Calculated properties

1. Ba2PdCuSb2 in P-6m2: HSE06 (remark: without LO-TO splitting) highest-frequency Γ mode without LO–TO splitting 179 cm-1
2. PbIn2S2Te2 in R3m: rVV10 (remark: without LO-TO splitting) highest-frequency Γ mode without LO–TO splitting 203 cm-1
3. Nb2MoCo in P4/mmm, +2.4% uniaxial strain parallel to [001]: SevenNet-l3i5 (machine-learned potential) (remark: without LO-TO splitting) highest-frequency Γ mode without LO–TO splitting 212 cm-1
4. Cd4SSe2Te in P-4m2: PBEsol+D3 (remark: without LO-TO splitting) highest-frequency Γ mode without LO–TO splitting 274 cm-1
5. ordered CdSe0.4Te0.6 in R3m: PBEsol (remark: without LO-TO splitting) highest-frequency Γ mode without LO–TO splitting 186 cm-1
6. tetragonal zirconium(IV) oxide, biaxially strained by +2% in the (100) plane: PBEsol (remark: without LO-TO splitting) highest-frequency Γ mode without LO–TO splitting 636 cm-1 [experimental value: unstrained ZrO2 (tetragonal, P42/nmc): highest zone-centre phonon 648 cm⁻¹ (powder, Raman spectroscopy)]
7. Ir2CdAl in P4/mmm: PET-OMat-S (machine-learned potential) (remark: without LO-TO splitting) highest-frequency Γ mode without LO–TO splitting 334 cm-1
8. GdTe in Fm-3m: r²SCAN+rVV10 (remark: without LO-TO splitting) highest-frequency Γ mode without LO–TO splitting 155 cm-1
9. HfMoSn2S8 in C2/m: PBEsol (remark: without LO-TO splitting) highest-frequency Γ mode without LO–TO splitting 337 cm-1
10. ScAlTeO6 in P-31c: r2SCAN (remark: without LO-TO splitting) highest-frequency Γ mode without LO–TO splitting 793 cm-1
11. ScNbMoGa in P4mm: PBEsol (remark: without LO-TO splitting) highest-frequency Γ mode without LO–TO splitting 269 cm-1
12. W4Ni3 in P6/mmm: EAM (force field) (remark: without LO-TO splitting) highest-frequency Γ mode without LO–TO splitting 369 cm-1